compound, symmetry, system, theory, calculated E_gap [eV], observed
Be₂HgZn₃Te₆, P3m1, -, PBEsol0, 2.1, -
Sn₃SSe₅, P3m1, -, LDA (VWN), 0.5, "Sn3SSe5 (alloy, P-3m1): optical gap 1.41 eV (300 K, piezoreflectance)"
KNi(SeO4)2, P-1, -, hybrid DFT (HSE06), 2.3, -
Ca2InSbO6, C2/m, +1.6% biaxial strain in the (100) plane, RS-DDH, 4.5, "unstrained Ca2InSbO6 (P21/c): band gap 4.5 eV (powder, diffuse reflectance)"
Co₂C, Pnnm, -, WC, 0.0, -
Ba₂MnAl₂O₆, R3̄m, -, DFT (LDA), 0.0, -
V5Cu, Cmmm, -, DFT (LDA), 0.0, -
ZnGa₂SiAs₄, I4̄2m, -2% biaxial strain in the (100) plane, optB86b-vdW, 0.8, -